DFT results

formula	space group	system	functional	result	expt.
NbO2Cl	Cmcm, No. 63	-	r2SCAN+rVV10	E_f -2.52 eV atom⁻¹	-
LaNiF7	P21, No. 4	-	r2SCAN meta-GGA	theoretical density 4.33 g cm⁻³; decomposition energy (negative if stable) 7 meV per atom; E_coh per atom 4.56 eV atom⁻¹	-
ordered Sn0.5Ge0.5O2	I-4m2, No. 119	-	GGA-PBEsol	theoretical minimum direct band gap 1.879 eV	-
TiWO4	C2/m, No. 12	-	r2SCAN meta-GGA	magnetization M 0.00 μB per atom	-
TaHf2N3	P-6m2, No. 187	-	DFT-LDA	theoretical bandgap 0.00 eV	-
NiAs-type IrSn	P63/mmc	-	GGA-PBE	G-modulus 54 GPa; Young's modulus (Y) 146 GPa	-
TlScGa2O6	Cm, No. 8	-	HSE06 hybrid DFT	magnetization M 0.00 μB per atom	-
HfZrO4	P-4m2	+4.5% shear strain between [001] and [110]	DFT-LDA	theoretical bandgap 4.17 eV	-
Li2RhGa	F-43m, No. 216	Au substitutional on Rh, 1 in 8	r2SCAN meta-GGA	D(E) averaged from about 0.4 eV below to about 0.4 eV above EF 0.332 states/eV per atom	-
K2P4O11	C2	-	r2SCAN meta-GGA	theoretical density 2.23 g cm⁻³; decomposition energy (negative if stable) 7 meV per atom; E_coh per atom 5.02 eV atom⁻¹	-
η2-AlCu	C2/m	(100) surface, 10.9 Å film	r2SCAN meta-GGA	D(E) averaged from about 0.2 eV below to about 0.2 eV above EF 0.270 states/eV per atom	-
MnPtAl2	I4/mmm, No. 139	-	r2SCAN meta-GGA	atomic volume 14.1 Å3/atom	-
B1 CaTe	-	-1% biaxial strain in the (001) plane	PET-OMat-S (machine-learned potential)	atomic volume 32.2 Å3/atom	unstrained CaTe (Fm-3m): volume = 31.93 Å³/atom (diffraction)
RbHgFeF6	F-43m, No. 216	transition: Néel	r2SCAN+U fit to orders, mean field	MFA antiferromagnetic transition temperature T_N by energy-mapping analysis 43 K	-
B3N2Sb	I-4m2, No. 119	-	GGA-PBEsol	E_f -0.03 eV atom⁻¹	-
Hg5As2I4	I-4, No. 82	carriers: electrons	full matrix elements in PBEsol, on HSE06's bands	electron mobility calculated with full electron–phonon matrix elements 270 cm²/Vs	-